Simulation summary

Compound; Space group; System; Method; Remark; Result; experimental value
hexagonal Pd1 Ru1; P6̄m2; 3 + 3 superlattice; LAK; -; density of states within about 0.4 eV of the Fermi level 1.036 states/eV per atom; -
TaNbV4; F-43m; -; r2SCAN; -; formation energy -0.09 eV/atom; -
C6H9IS3; P-1; -; r2SCAN+rVV10; -; "mean Bader charge (C) -0.25 e; mean Bader charge (H) 0.09 e; mean Bader charge (S) 0.46 e; mean Bader charge (I) -0.70 e"; -
LiMn2O4; C2/m; -; r2SCAN+U; -; "elastic constant (C11) 221 GPa; elastic constant (C12) 73.5 GPa; elastic constant (C13) 86.3 GPa; elastic constant (C22) 279 GPa; elastic constant (C23) 64.0 GPa; elastic constant (C33) 244 GPa"; -
hexagonal Ca11 Sr1; P6/mmm; -; r2SCAN; -; "magnetisation 0.014 T; spin polarisation at Fermi level -7 %"; -
monoclinic Nb2 O7 Ti1; Cm; -; r2SCAN; signs depend on the cell's orientation; "second-harmonic coefficient (d33) -10.6 pm/V; second-harmonic coefficient (d11) -1.15 pm/V; second-harmonic coefficient (d12) -1.09 pm/V; second-harmonic coefficient (d32) -0.79 pm/V; second-harmonic coefficient (d31) 0.22 pm/V; second-harmonic coefficient (d13) 0.11 pm/V"; -
monoclinic Ba3 In2 Te6; C2/c; -; r2SCAN+rVV10; -; "energy above hull 52 meV/atom; cohesive energy 3.78 eV/atom; density 5.50 g/cm³; formation energy with spin-orbit coupling -1.322 eV/atom"; -
pyromorphite (Pb₅(PO₄)₃Cl); -; -; r2SCAN; -; volume 15.2 Å³/atom; volume 15.14 Å³/atom (diffraction)
orthorhombic Ag6 Se1 Tl1; Cmcm; -; r2SCAN+rVV10; -; formation energy -0.10 eV/atom; -
C1 Co4 Ga2 Mn2; -; (101)-oriented film, about 8 Å thick (on the ordered crystal's own axes); r2SCAN; doubtful; work function 4.34 eV; -
FePdAu; C2/m; -; r2SCAN + SOC; -; "magnetic anisotropy constant 0.51 MJ/m³; magnetic anisotropy field 1.4 T; magnetic hardness parameter 0.87; bound on the energy product 168 kJ/m³; spin magnetisation 0.92 T"; -
rhombohedral La1 O12 Sb5; R3̄m; positive charge carriers (holes); r2SCAN + SOC; -; "Seebeck coefficient at 600 K (doping 1e+18 per cm³) 779 μV/K; Seebeck coefficient at 600 K (doping 1e+19 per cm³) 580 μV/K; Seebeck coefficient at 600 K (doping 1e+20 per cm³) 382 μV/K; Seebeck coefficient at 600 K (doping 1e+21 per cm³) 186 μV/K"; -